CuCr2O4 (I41/amd): theory against experiment

### Formation energy
| source | value | notes |
|---|---|---|
| r²SCAN+U+rVV10 | -1.929 eV/atom | calculated |
| HSE06 hybrid DFT | -1.889 eV/atom | calculated |
| HSE06+D3 | -1.886 eV/atom | calculated |
| r²SCAN+U | -1.922 eV/atom | calculated |
| r²SCANh | -2.024 eV/atom | calculated |
| r2SCAN meta-GGA | -1.951 eV/atom | calculated |
| r²SCAN+rVV10 | -1.996 eV/atom | calculated |
| lab | -1293 kJ/mol, or -1.9151 eV/atom | formation enthalpy, 298 K |
| lab | -1293.3 kJ/mol, or -1.9149 eV/atom | formation enthalpy, tetragonal, 298 K |

### Density
| source | value | notes |
|---|---|---|
| r²SCAN+rVV10 | 5.53 g/cm³ | calculated |
| r²SCAN+U | 5.4 g/cm³ | calculated |
| r²SCAN+U+rVV10 | 5.44 g/cm³ | calculated |
| HSE06+D3 | 5.58 g/cm³ | calculated |
| r²SCANh | 5.5 g/cm³ | calculated |
| HSE06 hybrid DFT | 5.45 g/cm³ | calculated |
| r2SCAN meta-GGA | 5.47 g/cm³ | calculated |
| lab | 5.4 g/cm³ | tetragonal, 298 K |

### Heat capacity at 300 K
| source | value | notes |
|---|---|---|
| r²SCAN+U, quasi-harmonic to first order, at constant pressure, with the electrons' part, if any | 130.9 J/(K mol CuCr2O4) | calculated |
| lab | 148.08 J/(mol K) | heat capacity, 298 K |

### Volume
| source | value | notes |
|---|---|---|
| r2SCAN meta-GGA | 10.04 Å³/atom | calculated |
| r²SCAN+U+rVV10 | 10.1 Å³/atom | calculated |
| r²SCAN+rVV10 | 9.93 Å³/atom | calculated |
| HSE06+D3 | 9.84 Å³/atom | calculated |
| r²SCANh | 9.99 Å³/atom | calculated |
| r²SCAN+U | 10.16 Å³/atom | calculated |
| HSE06 hybrid DFT | 10.08 Å³/atom | calculated |
| lab | 10.13 Å³/atom | 295 K, diffraction |
| lab | 10.10 Å³/atom | 293 K, diffraction |

### Bulk modulus
| source | value | notes |
|---|---|---|
| r²SCAN+rVV10 | 187 GPa | calculated |
| HSE06 hybrid DFT | 192 GPa | calculated |
| r²SCAN+U | 189 GPa | calculated |
| r²SCAN+U+rVV10 | 193 GPa | calculated |
| lab | 152 GPa | powder, 300 K, diamond-cell X-ray diffraction in helium |

### Net moment
| source | value | notes |
|---|---|---|
| HSE06 hybrid DFT | 0 μB/atom | calculated |
| r²SCAN+rVV10 | 0 μB/atom | calculated |
| r2SCAN meta-GGA | 0 μB/atom | calculated |
| HSE06+D3 | 0 μB/atom | calculated |
| r²SCANh | 0 μB/atom | calculated |
| lab | 0.071 μB | saturation moment per atom, tetragonally distorted normal spinel, approximate value |